When cubic TiS2 (Fd-3m) is calculated with PET-OMAD-S (machine-learned potential), the lowest optical phonon frequency at Γ (imaginary shown as negative) is 99.60 cm-1, the direction-averaged CLTE at 300 K is 18.11 ×10⁻⁶ K⁻¹, the Grüneisen parameter at 300 K is 1.329, the heat capacity at constant pressure (300 K) is 68.64 J/(mol K) and the third-law entropy at 298.15 K is 79.68 J/(mol K). As measured, TiS2 (A (low-temperature solid), P-3m1) has a heat capacity of 67.91 J/(mol K) (298 K). As measured, TiS2 (C6 (CdI2 type), P-3m1) has a linear thermal expansion coefficient of 9.6 10⁻⁶/K (along a, 298 K, near-stoichiometric, slightly Ti-rich). As measured, TiS2 (P-3m1) has a standard entropy of 78.21 J/(mol K) (298.15 K, adiabatic calorimetry).